Calculated properties

Crystal	Space group	Case	Theory	Remark	Result	experimental value
WMoTe3Se	P-6m2	-	r2SCAN+rVV10	-	energy offset between the first and second valence bands 0.08 eV	-
C10H8Cl2N2S2Si	P-1, #2	-	HSE06	-	calculated minimum direct energy gap 3.51 eV; calculated E_gap with SO coupling 3.45 eV	-
CuGa2Te3I	Cm	-	r2SCAN+rVV10	-	E_hull 23 meV/atom; energy of cohesion 3.11 eV per atom; volumetric mass density 5.59 g/cm3; formation energy with SOC -0.361 eV per atom	-
Li5Ni4FeO10	C2/m	-	r2SCAN+U	-	magnetic moment 0.45 Bohr magnetons per atom	-
Na3LiTh2Se6	C2/m, #12	-	HSE06	-	calculated bandgap energy 3.11 eV	-
BaPtF6	R-3m, #166	electron carriers	r2SCAN + spin-orbit coupling	-	Seebeck coefficient S at T = 900 K and doping concentration 1e+18 cm⁻³ -867 μV/K; Seebeck coefficient S at T = 900 K and doping concentration 1e+19 cm⁻³ -669 μV/K; Seebeck coefficient S at T = 900 K and doping concentration 1e+20 cm⁻³ -470 μV/K; Seebeck coefficient S at T = 900 K and doping concentration 1e+21 cm⁻³ -271 μV/K	-
AlB2-type HfB2	P6/mmm	-1.5% uniaxial strain along [11-20]	WC	-	calculated bandgap energy 0.00 eV	unstrained HfB2 (P6/mmm): band gap = 0 eV (a metal, no gap)
Sr3WO6	R-3, #148	F on the O site, 18f (0.03, 0.18, 0.41)	r2SCAN with HSE06 band edges	further charges may be stable	zero-phonon line energy E_ZPL for capture of a hole by the defect with charge 0 3.59 eV; relaxation energy for hole capture in charge state 0 1.07 eV; average phonon energy for hole capture in charge state 0 75 meV; S (Huang–Rhys, lower bound) for h⁺ capture at q = 0 14.4; classical hole capture barrier from the configuration coordinate diagram (initial charge 0) 1.48 eV; peak photon energy emitted if hole capture by the 0 charge state is radiative 2.52 eV	-
Hf3NbC4(01-18) surface	R-3m, #166	outermost layer Hf3NbC4, subsurface Hf3NbC4	r2SCAN	-	directionally averaged tensile surface stress 3.1 N/m	-
KEuZnTe3	Cmcm, #63	-	r2SCAN+rVV10	-	⟨V_Bader⟩(K) 22.5 Å^3; ⟨V_Bader⟩(Eu) 20.0 Å^3; ⟨V_Bader⟩(Zn) 16.7 Å^3; ⟨V_Bader⟩(Te) 47.3 Å^3	-
ZnO(000-1)–CoSn2 interface	-	-	r2SCAN	-	interfacial energy γ 0.79 J/m^2	-
LiNi2H4	Cmcm, #63	-	r2SCAN	-	volumetric mass density 4.75 g/cm3; energy of cohesion 3.07 eV per atom; density of states at the Fermi level 0.154 per eV per atom	-
La2O2Se	P-3m1, #164	N on the O site	r2SCAN with HSE06 band edges	-	E_ZPL (electron capture, initial charge 0) 2.56 eV; relaxation energy E_rel (electron capture, initial charge 0) 0.60 eV; mean energy of the phonons coupled to electron capture by a center of charge 0 34 meV; HR factor S, lower limit (e⁻ capture, charge state 0) 17.4; classical barrier for electron capture by multiphonon emission at a center of charge 0 1.62 eV; PL band maximum ħω_max for radiative capture of a CBM electron in charge state 0 1.96 eV	-
MgPt2Zn	P4/mmm, #123	-	r2SCAN	-	small-sphere absorption in water over the 400–700 nm range 19 μm²/μm³; small-sphere absorption in water over the 700–1350 nm range 5.8 μm²/μm³	-
Ca3YAu4	Im-3m, #229	-	r2SCAN	-	single-crystal elastic constant C11 95.0 GPa; single-crystal elastic constant C12 52.6 GPa; single-crystal elastic constant C44 27.3 GPa	-
Ba2IrO6	P63mc, #186	-	r2SCAN	metallic, and in good metals electrons carry most of the heat	Pugh ratio (K/G) 2.35; longitudinal wave velocity 4.10 km s⁻¹; vt 2.13 km s⁻¹; Debye-averaged speed of sound 2.39 km s⁻¹; Debye temperature θD 290 K; amorphous limit of the lattice thermal conductivity 0.78 W m⁻¹ K⁻¹	-
AlCl3	R-3	-	r2SCAN+D3(BJ)	-	me* 1.24 m_e	-
Cs2Sr2NpO6	C2/m	-	HSE06	-	calculated minimum direct energy gap 4.29 eV	-
RhVO4	Cmcm, #63	T/K = 600	r2SCAN	-	upper cut-off frequency enclosing 50% of the integrated spectral thermal conductivity κ(ω) 75 1/cm; upper cut-off frequency enclosing 90% of the integrated spectral thermal conductivity κ(ω) 224 1/cm	-
rock-salt CaTe	Fm-3m, #225	+1.5% (110) biaxial strain	r2SCAN	-	volume 33.3 Å³ per atom	unstrained CaTe (Fm-3m): volume = 31.93 Å³/atom (diffraction)
ZnBeSnGeN4	Pc	-	r2SCAN	-	volume 11.2 Å³ per atom	-
zinc-blende InP	F-43m	Zr on In's site	r2SCAN+rVV10 with HSE06 band edges	further charges may be stable	(+/0) CTL below the CBM 0.05 eV	-
hexagonal Re(10-11)/monoclinic Bi2Se3O10(110) interface	-	-	r2SCAN+rVV10 with HSE06 band edges	this method failed a lab check: a barrier's change between two metals on one substrate	Schottky barrier to the conduction band 1.89 eV; Schottky barrier to the valence band 2.80 eV	-
RbHgIrCl6	P312, #149	-	r2SCAN+rVV10	-	energy offset between the first and second valence bands 0.01 eV	-